Calculations on ZnSb2O6 in C2/m (at 5 GPa) with r2SCAN yield a theoretical band gap of 1.39 eV. Measurements on ZnSb2O6 (P42/mnm) at ambient pressure find a band gap of 3.31 eV (single crystal, 295 K, UV-vis absorption edge). Calculations on LaCuMgS3 in Cmcm with DD-r2SCANH with spin-orbit coupling yield a theoretical band gap of 2.25 eV. Calculations on KInHfTe$_3$ in P2$_1$/m with r2SCAN+rVV10 yield a theoretical band gap of 0.31 eV. Calculations on Pd$_{12}$In$_3$Sn in P4/mmm with r2SCAN yield a theoretical band gap of 0.00 eV. With HSE06, we obtain for CsRbCuF$_6$ in C2 a theoretical band gap of 2.02 eV. Calculations on Mg$_2$SnSiN$_4$ in I-4 (-4.5% biaxial strain in the (001) plane) with DSH yield a theoretical band gap of 4.22 eV. Calculations on C$_{18}$H$_{18}$GeSn in P-1 with HSE06 yield a theoretical band gap of 4.95 eV. With LDA, we obtain for C$_2$H$_6$Mg in P2$_1$/c a theoretical band gap of 2.42 eV. With HSE06+D3, we obtain for Ba$_5$Ti$_2$N$_6$ in P-1 a theoretical band gap of 2.50 eV. Calculations on KNb4O5F in P4/mmm with r2SCAN yield a theoretical band gap of 0.00 eV. Calculations on CaCu5-type SrPt$_5$ (+2.4% biaxial strain in the (10-10) plane, other dimensions held) with HSE06 yield a theoretical band gap of 0.00 eV. Calculations on Ra$_2$Ba$_2$O(O$_2$)$_3$ in P4/nmm with HSE06 yield a theoretical band gap of 3.18 eV. Calculations on NpLi$_{6}$RbO$_{6}$ in R-3m, rhombohedral with HSE06 yield a theoretical band gap of 3.17 eV. With HSE06, we obtain for Hf2Ag2ZnF14 in C2/m a theoretical band gap of 0.93 eV. Calculations on Cu$_2$ZnSiTe$_4$ in I-4 with DD-RSH-CAM with spin-orbit coupling yield a theoretical band gap of 1.20 eV. Experiment gives Cu2ZnSiTe4 (stannite, I-42m) a band gap of 1.47 eV (300 K, direct). Calculations on AgCNS in Cm with LDA yield a theoretical band gap of 1.91 eV. As measured, AgCNS (C2/c) has a band gap of 3.4 eV (powder, nanostructure, diffuse reflectance). Calculations on a NaGdSe$_2$(11-20) slab in R-3m (6.2 Å film) with PBEsol yield a theoretical band gap of 0.63 eV. With r2SCAN, we obtain for rubidium zinc phosphate in P2$_1$ a theoretical band gap of 4.49 eV. Calculations on Cs2Pd2UTe4 in C2/m, monoclinic with r2SCAN+rVV10 yield a theoretical band gap of 0.00 eV. Calculations on KScSn$_2$Br$_8$ in P2/m with r2SCAN+rVV10 yield a theoretical band gap of 2.27 eV. With PBEsol, we obtain for Pb3Hg4Se2Te5 in R3m (remark: doubtful: the gap is so narrow that the bands may be crossed or inverted) a theoretical band gap of 0.09 eV. Calculations on C20H32MnN6O12 in P-1 with HSE06 yield a theoretical band gap of 3.51 eV. With r2SCAN, we obtain for Ni$_2$Ru in P2/m (on the lattice of Ni2Cu) a theoretical band gap of 0.00 eV. Calculations on V$_3$NbAl$_2$N$_2$ in P3m1 with PBEsol+DMFT yield a theoretical band gap of 0.00 eV.